First-principles data

| Crystal | Space group | Case | Method | Result | observed |
|---|---|---|---|---|---|
| orthorhombic BaFeO2F | No. 20 | - | GGA-PBE | maximum on-site magnetic moment 3.17 μ_B; volume magnetization μ0M 0.00 T; ferromagnetic stabilization energy relative to the lowest competing magnetic order -612 meV per magnetic atom | BaFeO2F (6H hexagonal perovskite, P63/mmc): ordered moment = 3.32 μB (for Fe, 300 K, neutron powder diffraction) |
| rhombohedral Ca3Co2Ni7 | No. 166 | double counting: fixed, kelvin: 600 | PBEsol+DMFT at 600 K with a fixed double counting, paramagnetic | paramagnetic DMFT band gap 0.0 eV; DMFT mass renormalization 2.5; DMFT-calculated electronic heat capacity coefficient per f.u. 130.6 mJ/(mol K²); largest dynamically screened local magnetic moment along a single axis in the paramagnetic phase (DMFT) 1.1 μ_B; largest equal-time local moment ⟨m_z²⟩^(1/2) from dynamical mean-field theory (DMFT) 1.64 μ_B | - |
| tetragonal Cs2Cr7O16 | No. 111 | - | HSE | computed Eg^dir 1.80 eV | - |
| orthorhombic CaTiO3 | Pnma | - | HSE | computed bandgap 4.0 eV | band gap = 3.5 eV (powder) |
| Rh2AlZn | P4/mmm | - | GGA-PBEsol | aggregate compressional wave velocity VP 6.072 km/s; transverse sound velocity vt of the polycrystalline aggregate 3.326 km/s; elastic-constant Debye temperature TD 468.3 K | - |
| BeGaAlTe4 | I-4 | - | r2SCAN+rVV10 | crystal density 5.13 g/cm^3; cohesive energy 3.42 eV atom⁻¹ | - |
| cubic Ba7PbCl16 | No. 225 | - | r2SCAN+rVV10 | magnetic moment per atom 0.0 μB/atom | - |
| cotunnite-type plumbous fluoride | - | - | HSE | computed bandgap 5.6 eV | PbF2 (CaF2 type, Fm-3m): band gap = 5.0 eV (approximate) |
| 1H-CaAlSi | - | - | r2SCAN with the coupling to phonons | electronic heat capacity coefficient γel (r2SCAN functional) 4.20 mJ/(mol K²) | - |
| rhombohedral Li2RuVO6 | No. 146 | - | r2SCAN+rVV10 | maximum on-site magnetic moment 1.30 μ_B; volume magnetization μ0M 0.00 T; ferromagnetic stabilization energy relative to the lowest competing magnetic order -52.7 meV per magnetic atom | - |
| HfZrSe4S2 | Pm | - | r2SCAN+rVV10 | crystal density 5.99 g/cm^3; E_compound − E_competing phases 0 meV atom⁻¹; cohesive energy 5.00 eV atom⁻¹ | - |
| CuPt-ordered GaAlAs2 | No. 160 | - | LDA | volume 22 A^3/atom | - |
| monoclinic MgMn(HF2)2F2 | No. 14 | - | r2SCAN+U | bulk elastic modulus 17 GPa | - |
| orthorhombic Ni7B2C | No. 36 | - | r²SCAN | formation energy from the elements -0.1 eV atom⁻¹ | - |
| MoW3S8 | - | sheet | HSEsol | computed smallest direct gap 2.377 eV | - |
| NbSiC2 | P-4m2 | - | r²SCAN | average DOS within approximately ±0.2 eV of the Fermi level 0.658 states/eV per atom; avg. Fermi velocity vF 3.439 10⁵ m/s | - |